Simulation summary

Compound  Space group  Case  Functional  Mean atomic volume [Å3/atom]  measured
CaC4O4  I4_1/amd  +1.6% [100] uniaxial strain  HSE  13.9  -
Zn16ZrSi7O32  I-4  -  r2SCANh  11.5  -
NiAuSe2  P6_3/mmc  -  r²SCAN  20.4  -
V3W4Mo  P4/mmm  -  r²SCAN  14.8  -
Pt5Au  P4/mmm  -1.2% biaxial strain in the (001) plane  BEEF-vdW  16.3  -
SrPdCuZn  R3m  -  r²SCAN  21.4  -
PbHg2Se2Te  P3m1  -  LDA  25.1  -
FeCoNi2  P4/mmm  +1% biaxial strain parallel to (001)  HSE  11.5  -
La3Bi5O12  I-43m  -  r²SCAN  18.3  -
Y2IrNi  Fm-3m  -  MACE-MPA-0 (machine-learned potential)  20.1  -
KLa7Pt2Rh2Te6  P-3m1  -  r2SCAN+rVV10  30.7  -
YV2Ga2  I4/mmm  -  LDA  16.5  -
ZrV2C2  R-3m  -  GGA-PBEsol  11.6  -
MgZrIrCo  F-43m  -  HISS  15.2  -
CaAg2SnSe4  Imma  -  r²SCAN  23.4  -
ZnIn2GeN4  I-42m  -  r²SCAN  13.4  -
Au4Cu  I4/mmm  -  TM  15.9  -
Li2ReH9  Cm  -  r²SCAN  8.2  -
NbP2Se6  P1  -  r2SCAN+rVV10  25.7  -
Ba2SbS3  Immm  -  r2SCAN+rVV10  29.2  -
AgAl5  C2/m  -  MACE-MPA-0 (machine-learned potential)  16.7  -
1T-TaSe2  -  -  r2SCAN+rVV10  22.1  TaSe2 (P63/mmc): volume = 21.58 Å³/atom (diffraction)
SrMoC  P4/nmm  -  r²SCAN  24.7  -
Ba2Ca4Ni  I4/mmm  -  r²SCAN  47.9  -